Measured properties

formula & method & conventional cell volume [Å³] \\
\hline
Fe3Si (Fm-3m, Z = 4) & experiment & 179.4 \\
CsOs2O6 (β-pyrochlore, Fd-3m, 72 atoms per cell) & experiment & 1045 \\
Eu2Si5N8 (Pmn21, Z = 2, powder X-ray diffraction) & experiment & 363.8 \\
NaCl (Fm-3m, Z = 4, single crystal, equals 2d spacing of (200)) & experiment & 179.5 \\
CaCu3Mn4O12 (cubic perovskite-like, Im-3, 40 atoms per cell, X-ray diffraction) & experiment & 379.7 \\
Rh2O3 (corundum, low-temperature modification, R-3c, hexagonal axes, 30 atoms per cell) & experiment & 313.4 \\
Cd2Nb2O7 (cubic, romeite type, Fd-3m, 88 atoms per cell) & experiment & 1116 \\
LiCrSe2 (P-3m1, 4 atoms per cell, 300 K, neutron powder diffraction) & experiment & 72.73 \\
YPt2 (Fd-3m, Z = 8, diffraction) & experiment & 440.2 \\
Ca5Cl(PO4)3 (H5_7 type, P63/m, 42 atoms per cell) & experiment & 540.1 \\
CrO2 (tetragonal, P42/mnm, Z = 2) & experiment & 56.59 \\
C10H14MgN4O8 (P-1, Z = 1, 293 K, diffraction) & experiment & 358.6 \\
Y2Os3Si5 (Sc2Fe3Si5 type, P4/mnc, 40 atoms per cell) & experiment & 645.4 \\
CsAlSiO4 (Pna21, 28 atoms per cell, single crystal, single-crystal X-ray diffraction) & experiment & 454.1 \\
CrNbSi (Fe2P type, P-62m, 9 atoms per cell, X-ray diffraction) & experiment & 126.6 \\
LaOFeAs (P4/nmm, 8 atoms per cell, 298 K, undoped) & experiment & 142.3 \\